Simulation summary

| compound | space group | system | method | remark | result | measured |
|---|---|---|---|---|---|---|
| Y5In2As | I4/mcm | - | r2SCAN meta-GGA | - | width of the hyperbolic region 0.00 eV; average imaginary part of the interband relative permittivity (800–2500 nm) 27 | - |
| platinum(100)/zinc orthostannate (001) [spinel (100)] | - | - | r2SCAN+rVV10 | - | shortest nearest-neighbour distance across the interface 2.12 angstrom | - |
| Pt5Se4(001)/titanium nitride (100) | - | - | r2SCAN+rVV10 | - | work of separation 1.33 J m-2; shortest nearest-neighbour distance across the interface 2.52 angstrom; work function of Pt5Se4 minus that of TiN 2.46 eV | - |
| ScIrZn2 | Pmmn | - | r2SCAN meta-GGA | - | partial DOS of Sc 3d states at EF per eV and Sc atom 0.64; partial DOS of Ir 5d states at EF per eV and Ir atom 0.36; partial DOS of Zn 3d states at EF per eV and Zn atom 0.009 | - |
| 4H-SiC | - | P_C-Vac_Si complex | HSE06 hybrid DFT | P_C–v_Si(0) can rearrange into a lower defect; P_C–v_Si can rearrange into a lower defect; v_Si can rearrange into a lower defect | pair binding energy ((P_C-Vac_Si)^{×} formed from P_C^{•} + Vac_Si′, positive if bound) 2.66 eV | - |
| PrCo12B6 | R-3m | - | r2SCAN meta-GGA | 4f moments left out | d(log moment)/d(log volume) 1.60; incompressibility K 215 GPa | - |
| BaCu4As2 | R-3m | electron transport | r2SCAN + spin-orbit coupling | The undoped crystal's own electrons and holes change the coefficient by 10 μV/K or more up to 10²¹ per cm³ at 300 K, up to 10²¹ at 600 K and up to 10²¹ at 900 K, and the second set's often at heavier doping and lower temperature too. Those values hang on the overlap, and on giving electrons and holes the same relaxation time. r2SCAN can close a real gap | Seebeck coefficient at 300 K and a carrier concentration of 1e+18 cm⁻³ -5 μV K⁻¹; Seebeck coefficient at 300 K and a carrier concentration of 1e+19 cm⁻³ -5 μV K⁻¹; Seebeck coefficient at 300 K and a carrier concentration of 1e+21 cm⁻³ -7 μV K⁻¹ | - |
| Y2Mn4Al3C3 | C2/c | - | r2SCAN meta-GGA | - | DOS at EF 0.49 per eV per atom | - |
| anatase-type ZrO2 | I41/amd | - | DFT (PBEsol) | - | energy relative to the Pbcn phase -1.65 meV atom⁻¹ | - |
| CdMgSSe | P3m1 | - | DFT (PBEsol) | - | softest optical mode frequency at q = 0 (negative if unstable) 25.66 cm-1; orientationally averaged electronic relative permittivity εr,∞ 5.438; directionally averaged long-wavelength refractive index 2.332; refractive index difference ne − no 0.011 | - |
| rhombohedral LaFeO3 | - | - | r2SCAN+U | - | band-gap shift per unit pressure -4.1 meV/GPa; theoretical slope of Eg versus the natural logarithm of volume 0.74 eV; theoretical rate of change of the minimum vertical gap with the natural logarithm of volume 0.74 eV; d(log moment)/d(log volume) 0.12; incompressibility K 180 GPa | LaFeO3 (Pnma): bulk modulus 172 GPa (high-pressure diffraction) |
| Hf6RhSn2 | P-62m | - | r2SCAN meta-GGA | - | theoretical band gap with SOC 0.00 eV | - |
| Ni5AlSi | P4/mmm | - | r2SCAN meta-GGA | - | optical reflectivity R at 450 nm 55 %; optical reflectivity R at 550 nm 63 %; optical reflectivity R at 633 nm 67 %; optical reflectivity R at 650 nm 68 % | - |
| Ag2CuSbTe4 | I-42m | - | r2SCAN+rVV10, from the optical spectrum | - | Drude plasma frequency 2.08 eV | - |
| MgTaPt2 | P4/mmm | - | MACE-MPA-0 (machine-learned potential) | without LO-TO splitting | maximum zone-center phonon frequency (no LO-TO splitting) 244 cm-1 | - |
| wurtzite ZnSe | P63mc | [11-20] axis strained uniaxially by +0.5% | r2SCAN meta-GGA | - | softest optical mode frequency at q = 0 (negative if unstable) 54.57 cm-1; orientationally averaged electronic relative permittivity εr,∞ 6.300; directionally averaged long-wavelength refractive index 2.510 | unstrained ZnSe (F-43m): electronic permittivity 6.2, refractive index 2.4 (infrared) |
| SrCaMgSbAs | Cmc21 | - | r2SCAN+rVV10 | - | elastic shear modulus 25.6 GPa; modulus of elasticity in tension 64.0 GPa; Poisson coefficient 0.25; density 3.93 g cm⁻³; incompressibility K 42.2 GPa; AU 0.31 | - |
| NaCeTe2 | R-3m | - | HSE06 hybrid DFT | - | theoretical Eg 2.10 eV | - |
| C12H12N2O2 | P21/c | - | r2SCAN+rVV10 | - | size of the N NMR quadrupolar coupling CQ 4.12 MHz; frequency of the uppermost N NQR line 3.32 MHz | - |
| Mg4IrAu3 | P4/mmm | - | r2SCAN meta-GGA | - | plasma frequency ωp 6.41 eV; root-mean-square Fermi velocity 10.3 ×10⁵ m/s; ρ0 × λ 12.9 ×10⁻¹⁶ Ω m²; smallest principal plasma frequency 6.23 eV; largest principal value of ωp 6.50 eV; ρλ product along the best axis 12.6 ×10⁻¹⁶ Ω m² | - |
| PdCu2Zn2 | Immm | - | r2SCAN meta-GGA | - | unscreened Drude plasma energy 7.52 eV; minimum unscreened ħω_p over polarizations 6.43 eV; lowest plasmon excitation energy 13.77 eV; quasi-static Q_LSPR (−ε1/ε2) at 633 nm 1.4; percentage of solar radiation absorbed by an opaque slab 26 %; T_vis of a 10 nm film 42 % | - |
| TiCrAs (11-22) surface | P-62m | - | r2SCAN meta-GGA | - | surface energy 1.62 J m-2 | - |
| AgMn(PO4)2 (001) surface | C2/m | terminated by half a plane of Ag over O | r2SCAN meta-GGA | - | surface energy 0.54 J m-2 | - |
| amorphous Al–Si–O (25 at.% Al, 12.5 at.% Si and 62.5 at.% O) | - | F_i defect, mean of the individual site values, EF at the valence band top, Δμ = 0 relative to the F2 molecule | HSE06 hybrid DFT | this method failed its lab check; a learned potential made the glass; HSE06 spreads holes too much in silica | defect formation energy (q = -1) 0.13 eV | - |